| crystal | space group | case | method | remark | result | experiment |
|---|---|---|---|---|---|---|
| 2H-NbS2 | - | +2.4% biaxial strain in the (0001) plane | rev-vdW-DF2 | - | near-Fermi-level density of states (DOS, window half-width ≈ 0.2 eV) 1.007 states/eV per atom; strain energy per atom 16.14 meV per atom; average in-plane stress (σxx + σyy)/2 (tensile > 0) 5.302 GPa | - |
| YRh5SnP2 | P4/mmm | - | DFT-r2SCAN | - | near-Fermi-level density of states (DOS, window half-width ≈ 0.4 eV) 0.384 states/eV per atom | - |
| Zn2Pt3O8 | C2/m | - | DFT-r2SCAN | has imaginary modes | wavenumber of the most imaginary phonon mode -11 cm^-1; maximum phonon frequency 699 cm^-1; highest zone-center longitudinal optical phonon frequency 699 cm^-1 | - |
| CrRh4 | I4/m | -1% uniaxial strain along [100] | SevenNet-0 (machine-learned potential) | - | lowest q = 0 optical phonon frequency ν_opt (minus sign if imaginary) 107.9 cm^-1 | - |
| SrLaAgTe2S | Cmcm | electrons as charge carriers | HSE06+SOC | - | maximum PF/τ at 600 K with a Seebeck coefficient of at least 100 μV/K in magnitude 9.9 ×10¹⁰ W/(m K² s) | - |
| LiLa4RhO8 | Cmmm | - | r²SCAN shifted to the HSE06 gap | - | refractive index in the long-wavelength limit 2.17; optical dielectric constant 4.70; n at 589 nm 2.26; long-wavelength Δn 0.206; birefringence at 589 nm 0.256; threshold energy for direct absorption of 1 per micrometer 1.86 eV | - |
| Er2(SO4)3 | Pbcn | - | DFT-r2SCAN | - | heat of formation -2.34 eV per atom | - |
| Ca3SiO | Imma | - | DFT-r2SCAN | - | theoretical density 2.63 g cm⁻³ | - |
| La2ZnMnO6 | P21/c | - | r²SCAN+U | - | maximum local spin magnetic moment μ_spin within a sphere 2.62 μ_B; stabilization energy of the best altermagnetic state over the best competing magnetic state -1.3 meV per magnetic atom | - |
| ordered CuGa0.5Al0.5SSe | C2 | - | mBEEF | - | calculated smallest direct gap 1.430 eV | - |
| Ti4RhPt3 | Pm | - | DFT-r2SCAN | - | unscreened intraband plasma energy 2.91 eV; minimum unscreened plasma energy over polarizations 2.85 eV; position of the lowest plasmon resonance 12.32 eV; solar absorptance αs (opaque) 45 %; VLT (10 nm film) 19 %; spectral extent of optical hyperbolicity 0.00 eV | - |
| Tb2Au2In | P4/mbm | - | DFT-r2SCAN | - | g(EF) 0.64 per eV per atom | - |
| Sc4GaS2 | Cmcm | - | DFT-r2SCAN | - | elastic stiffness C44 38.3 GPa; elastic stiffness C55 54.1 GPa; elastic stiffness C66 85.2 GPa | - |
| Sn(100) deposited on SrTiO3(100) | - | - | r²SCAN+rVV10 with HSE06 band edges | this method failed a lab check: a barrier's change between two metals on one substrate | Schottky barrier Φn 0.45 eV; Schottky barrier Φp 2.89 eV | - |
| Co5Pt | Cmmm | - | DFT-PBEsol | - | lowest q = 0 optical phonon frequency ν_opt (minus sign if imaginary) 126.7 cm^-1 | - |
| Pb2Ti4O9F2 | C2/m | - | DFT-r2SCAN | - | elastic stiffness C11 200 GPa; elastic stiffness C12 103 GPa; elastic stiffness C13 81.0 GPa; elastic stiffness C22 286 GPa; elastic stiffness C23 103 GPa; elastic stiffness C33 164 GPa | - |
| Bi12SiO20 | I23 | - | vdW-DF2 | - | heat of formation -1.54 eV per atom | - |
| Cs2Ce2S5 | Cmce | - | r²SCAN+rVV10 shifted to the HSE06 gap | - | calculated E_onset − Eg 0.00 eV; threshold energy for direct absorption of 10 per micrometer 1.64 eV; direct optical absorption coefficient α at λ = 589 nm 33 per μm; ideal solar cell efficiency for a 0.5 μm thick absorber with direct absorption only 32.4 % | - |
| CsLiPuO3 | P2_1/m | - | DFT-r2SCAN | - | heat of formation -2.62 eV per atom | - |
| Mn2RuC6N6 | P-31m | neutral nitrogen-on-carbon antisite defect, 30-atom cell, from the pure elements | DFT-HSE06 | - | formation enthalpy 1.35 eV | - |
| MoO3-II | P21/m | - | DFT (LDA) | - | calculated width of the largest electronic gap close to EF 1.910 eV; calculated occupied-unoccupied gap 1.910 eV | MoO3 (orthorhombic alpha-MoO3, Pnma): band gap 3.2 eV |
| Sc3Zn7Al2 | R-3m | - | DFT-r2SCAN | - | logarithmic derivative of the magnetic moment with respect to volume 0.19; bulk modulus 92.1 GPa | - |
| KTaOCl4 | C2 | - | DFT-r2SCAN | - | magnetic moment 0.00 μB/atom | - |
| h-BN | P63/mmc | Al on B's site next to N on B's site | DFT-r2SCAN | N_B(+2) may not be converged | association energy (isolated defects minus complex) for Al_B[0] + N_B[+2] ⇌ (Al_B-N_B)[+2] 0.90 eV | - |